formula & method & unit-cell volume \\
\hline
TlMnF3 (Pm-3m, Z = 1, single crystal, 140 K, single-crystal X-ray diffraction) & experiment & 76.06 Å³, or 15.21 Å³ per atom \\
MgSiP2 (chalcopyrite, I-42d, 16 atoms per cell, 298 K) & experiment & 331.1 Å³, or 20.69 Å³ per atom \\
YbGa4 (C2/m, 10 atoms per cell, 293 K, diffraction) & experiment & 199.6 Å³, or 19.96 Å³ per atom \\
NaBr (Fm-3m, 8 atoms per cell, 298 K) & experiment & 212.8 Å³, or 26.60 Å³ per atom \\
ScH6N2Cl3 (P-1, Z = 4, diffraction) & experiment & 662.3 Å³, or 13.80 Å³ per atom \\
AlNi2Ti (Cu2AlMn type (L21), Fm-3m, 16 atoms per cell) & experiment & 202.3 Å³, or 12.64 Å³ per atom \\
U3Si (cubic, Pm-3m, 4 atoms per cell, 1053 K) & experiment & 82.09 Å³, or 20.52 Å³ per atom \\
CsZr2AlP4O16 (Pbcm, 96 atoms per cell, 293 K, diffraction) & experiment & 1478 Å³, or 15.39 Å³ per atom \\